When C3TiVW (No. 156) is calculated with SevenNet-l3i5 (machine-learned potential), the formation enthalpy is -0.46 eV per atom. When Au2Ga2Sn (No. 164) is calculated with PET-OMat-S (machine-learned potential), the formation enthalpy is -0.19 eV per atom. When Bi15AuGe16Te48 (C2) is calculated with r2SCAN+rVV10, the formation enthalpy is -0.17 eV per atom. Experiment gives Cu2SnS3 (Cc) a formation enthalpy of -263.8 kJ/mol (powder, measured enthalpy of 2CuS + SnS reaction). We ran MS2 on Cu2SnS3 (dicopper tin trisulfide) (No. 9) and found that its formation enthalpy is -0.27 eV per atom. We ran PBEsol on MoGe2 (Pnma) and found that its formation enthalpy is -0.25 eV per atom. We ran r2SCAN on As3LiSi2 (No. 9) and found that its formation enthalpy is -0.27 eV per atom. We ran r2SCAN on AlOY (No. 129) and found that its formation enthalpy is -2.16 eV per atom. In experiments on Au5Sn (R32), the formation enthalpy is -34.8 kJ/mol (ζ′, hcp). We ran LAK on zeta′-Au5Sn (remark: doubtful: it includes the strain energy of another functional's geometry) and found that its formation enthalpy is 0.09 eV per atom. We ran r2SCAN on Ba2InPaS6 (No. 14) and found that its formation enthalpy is -1.88 eV per atom. We ran PBEsol on CoInSn (No. 127) ((1,1) superlattice) and found that its formation enthalpy is -0.09 eV per atom. When Ca2Sn2AsP (P4mm) is calculated with LDA (remark: doubtful: it includes the strain energy of another functional's geometry), the formation enthalpy is -0.78 eV per atom. When Ga2Hf2Nb (No. 127) is calculated with r2SCAN, the formation enthalpy is -0.49 eV per atom. When La3Pd4Ga2 (C2/m) is calculated with r2SCAN, the formation enthalpy is -0.85 eV per atom. We ran r2SCAN on ordered Ba0.2Sr0.8O (No. 12) and found that its formation enthalpy is -2.92 eV per atom. We ran r2SCAN on ordered Hf0.75Zr0.25Pt3 (No. 123) and found that its formation enthalpy is -1.14 eV per atom. We ran r2SCAN on NbNiP2 (No. 62) and found that its formation enthalpy is -0.80 eV per atom. We ran PBEsol on CoFe2Pd3 (No. 10) and found that its formation enthalpy is 0.00 eV per atom. When InPSi8 (No. 160) is calculated with HSE06, the formation enthalpy is -0.03 eV per atom. We ran r2SCAN on AuGeLa (No. 194) and found that its formation enthalpy is -0.99 eV per atom. We ran LDA on Pt5Ru (No. 12) and found that its formation enthalpy is 0.00 eV per atom. When Cu2V (No. 63) is calculated with LDA (remark: doubtful: it includes the strain energy of another functional's geometry), the formation enthalpy is 0.17 eV per atom. We ran LDA on CrIr2 (No. 63) (remark: doubtful: it includes the strain energy of another functional's geometry) and found that its formation enthalpy is -0.21 eV per atom. We ran r2SCAN+rVV10 on Ba4Br4Si (No. 12) and found that its formation enthalpy is -1.86 eV per atom. We ran r2SCAN+rVV10 on Cl5CsTl2Zn (No. 140) and found that its formation enthalpy is -1.60 eV per atom.